compound  symmetry  case  functional  remark  result  experiment
NaEuGa4  P-6m2  -  r2SCAN meta-GGA  -  resistivity times mean free path along worst axis 26.6 ×10⁻¹⁶ Ω m²  -
Fe3AlGe  No. 166  -  r2SCAN meta-GGA  -  resistivity times mean free path along worst axis 59.2 ×10⁻¹⁶ Ω m²  -
Sr2AgGa3Sn4  No. 115  -  r2SCAN meta-GGA  -  mean Bader basin volume (Sr) 21.6 Å³; mean Bader basin volume (Ag) 25.0 Å³; mean Bader basin volume (Ga) 23.0 Å³; mean Bader basin volume (Sn) 30.9 Å³  -
α-dizirconium oxide phosphate  -  -  HSE06 hybrid DFT  -  electronic permittivity 3.07; refractive index 1.75; birefringence 0.033; reflectance below the gap 0.075; electronic polarisability 16.9 Å³ per formula unit  -
In3O3N  No. 166  -  r2SCAN meta-GGA  -  energy above hull 42 meV/atom; cohesive energy 4.24 eV/atom; density 7.03 g/cm³  -
Sr4PdO6  No. 167  -  r2SCAN meta-GGA  -  bulk modulus 104 GPa  -
CuScS2  No. 122  -  HSE12s  -  calculated band gap 2.46 eV  CuScS2 (P3m1): band gap = 2.05 eV (powder, diffuse reflection spectroscopy)
Ba4SrCa4  I4/mmm  -  r2SCAN meta-GGA  -  states at the Fermi level 1.04 per eV per atom  -
AgHg2AlS4  I-42m  -  r2SCAN+rVV10, without spin-orbit coupling, averaged at 300 K, over all directions  -  mean hole mass 1.65 mₑ  -
amorphous Sb12Te49Se39  -  -  r2SCAN+rVV10  a learned potential made the glass  harmonic heat capacity (100 K) 0.188 J/(g K); harmonic heat capacity (150 K) 0.209 J/(g K); harmonic heat capacity (200 K) 0.218 J/(g K); harmonic heat capacity (250 K) 0.222 J/(g K); harmonic heat capacity (300 K) 0.225 J/(g K); harmonic heat capacity (400 K) 0.227 J/(g K)  -
Sc4Cu3Ga  No. 166  -  r2SCAN meta-GGA  -  interband ε2 (0.5 eV) 33; interband ε2 (0.75 eV) 13; interband ε2 (1 eV) 8.7; interband ε2 (1.25 eV) 9.8; interband ε2 (1.5 eV) 9.7; interband ε2 (2 eV) 11  -
NbWFe2Co8  No. 115  1 + 1 superlattice  mBEEF  doubtful: it includes the strain energy of another functional's geometry  formation energy 0.00 eV/atom  -
Ni7Ge8  No. 10  -  r2SCAN meta-GGA  -  absorption of a small sphere in water (400 to 700 nm) 16 μm²/μm³; absorption of a small sphere in water (700 to 1350 nm) 4.7 μm²/μm³  -
Hf2GaAl3  No. 166  -  r2SCAN meta-GGA  -  bulk modulus 128 GPa  -
PdGa(110) contact on CuInTe2(110)  -  -  r2SCAN+rVV10 with HSE06 band edges  this method failed a lab check: a barrier's change between two metals on one substrate  electron barrier 0.37 eV; hole barrier 0.46 eV  -
Mg(VO)4(PO4)4  No. 1  -  r2SCAN+U shifted to the HSE06 gap  -  calculated onset above band gap 0.43 eV; onset of direct absorption at 10 per μm 3.92 eV; direct absorption at 589 nm 0.38 per μm; efficiency of an ideal solar cell 0.5 μm thick by direct absorption 9.2 %  -
Pd2Au3Zn4  No. 12  -  r2SCAN meta-GGA  -  plasma frequency 7.15 eV; rms Fermi velocity 11.6 ×10⁵ m/s; resistivity times mean free path 11.5 ×10⁻¹⁶ Ω m²; lowest plasma frequency 6.15 eV; highest plasma frequency 8.18 eV; resistivity times mean free path along best axis 9.00 ×10⁻¹⁶ Ω m²  -
MnIr3O8  No. 166  -  HSE06 hybrid DFT  -  largest spin moment on one atom 3.392 μB  -
LaPt3AuB  No. 191  -  r2SCAN meta-GGA  -  width of hyperbolic range 0.00 eV; mean interband ε2 from 800 to 2500 nm 33  -
Sc2RuC2  No. 127  -  r2SCAN meta-GGA  -  nearest neighbours (C–C) 1.61 Å; nearest neighbours (Ru–C) 2.39 Å; nearest neighbours (Sc–C) 2.40 Å  -
RhCu2Al4  No. 65  -  DFT (PBEsol)  -  lowest optical phonon at the zone centre (negative if imaginary) 100.4 cm⁻¹; electron-phonon coupling constant λ 0.216; electrons' mean free path at 300 K 20.69 nm  -
Cd3Te2Se  No. 9  -  r2SCAN+rVV10 shifted to the HSE06 gap  -  refractive index at long wavelengths 2.63; electronic permittivity 6.93; refractive index at 589 nm 2.89; birefringence at long wavelengths 0.001; birefringence at 589 nm 0.020; onset of direct absorption at 1 per μm 1.52 eV  -
RhSn4  No. 142  -  r2SCAN meta-GGA  -  plasma frequency 3.73 eV; rms Fermi velocity 6.18 ×10⁵ m/s; resistivity times mean free path 23.7 ×10⁻¹⁶ Ω m²; lowest plasma frequency 3.61 eV; highest plasma frequency 3.79 eV; resistivity times mean free path along best axis 21.9 ×10⁻¹⁶ Ω m²  -
LaPdP  No. 194  holes  HSE06 with spin–orbit coupling  -  Seebeck coefficient at 900 K (doping 1e+18 per cm³) -6 μV/K; Seebeck coefficient at 900 K (doping 1e+20 per cm³) -1 μV/K; Seebeck coefficient at 900 K (doping 1e+21 per cm³) 32 μV/K  -